We ran HSE06 on LaInPo2 in #38 and found that its calculated bandgap is 0.4 eV.
We ran B1WC on CsGeBiI6 in #149 and found that its calculated bandgap is 3.2 eV.
We ran HSE06 on BiAlO3 in #8 and found that its calculated bandgap is 3.3 eV.
Experiment gives LaAlO3 (R-3c) a band gap of 5.6 eV (single crystal, optical measurement). We ran HSE06 on cubic LaAlO3 in Pm-3m and found that its calculated bandgap is 4.9 eV.
We ran PBEsol on ordered Sn0.125Si0.875 in #160 (-3% (0001) biaxial strain) and found that its calculated bandgap is 0.0 eV.
We ran WC on AgNiP in F-43m (on the lattice of CuNiP) and found that its calculated bandgap is 0.0 eV.
We ran r2SCAN on KRhNp2S4 in Cmcm and found that its calculated bandgap is 0.0 eV.
We ran HSE06+D3 on ZrSHBr in Cm and found that its calculated bandgap is 2.9 eV.
When K2Mg2SbBi in #51 is calculated with optPBE-vdW, the calculated bandgap is 0.9 eV.
We ran HSE06 on FrNb3O8 in #11 and found that its calculated bandgap is 4.9 eV.
In the lab, InTe (I4/mcm) shows a band gap of 0.4 eV (tetragonal TlSe-type, 77 K, scanning tunnelling spectroscopy). When indium(II) telluride-I is calculated with HSE06, the calculated bandgap is 0.3 eV.
We ran RS-DDH on sodium metagallate (NaGaO2) in #122 (-3% (100) biaxial strain) and found that its calculated bandgap is 6.0 eV.
We ran WC on Na6TePo2 in Immm and found that its calculated bandgap is 1.4 eV.
When HgSbI in #12 is calculated with HSE06, the calculated bandgap is 1.3 eV.
When Ca2AlCrO5 in #46 is calculated with HSE06, the calculated bandgap is 4.0 eV.
We ran HSE06 on KPbBrF2 in #63 and found that its calculated bandgap is 5.2 eV.
We ran PBEsol+DMFT on TaNiB in #63 and found that its calculated bandgap is 0.0 eV.
When FeCoSi in #189 is calculated with r2SCAN, the calculated bandgap is 0.0 eV.
Experiment gives RuP2 (Pnnm) an optical gap of 1.0 eV (298 K, approximate, sintered sample, diffuse reflectance). When marcasite-type ruthenium diphosphide is calculated with HSE06, the calculated bandgap is 1.1 eV.
As measured, LaTaON2 (perovskite) has an optical gap of 2.0 eV (powder, from absorption onset wavelength, diffuse reflectance). We ran HSE06 on lanthanum tantalum oxynitride (LaTaON2) in #14 and found that its calculated bandgap is 2.3 eV.
We ran HSE06 on Na3Tm3ZrS8 in #166 (remark: 4f levels left out) and found that its calculated bandgap is 2.8 eV.
We ran HSE06 on Ca2ZnMoN4 in #31 and found that its calculated bandgap is 3.4 eV.
When SrLaInSeS3 in Pnma is calculated with r2SCAN+rVV10, the calculated bandgap is 1.9 eV.
We ran r2SCAN on Sn2Si4GeC in Pm (+2.25% shear strain between [001] and [010]) and found that its calculated bandgap is 0.0 eV.
We ran HSE06 on LiPbYS3 in C2/m and found that its calculated bandgap is 2.3 eV.
When YMoON2 in #1 is calculated with HSE06, the calculated bandgap is 0.0 eV.
When Mo2NiRh in #25 is calculated with HSE06, the calculated bandgap is 0.0 eV.
When calcium selenate (CaSeO4) in #141 is calculated with HSE06, the calculated bandgap is 5.8 eV.
We ran HSE06 on CsCa2O6I in #146 and found that its calculated bandgap is 4.3 eV.
When AcMgIO6 in #149 is calculated with HSE06, the calculated bandgap is 4.6 eV.
When Cs2GeCl5Br in #107 (uniaxial ε_[110] = +1.6%, ε⊥ = 0) is calculated with r2SCAN+D3(BJ), the calculated bandgap is 2.4 eV.
We ran PBEsol0 on Cs2Al2Sb2S in #12 and found that its calculated bandgap is 2.0 eV.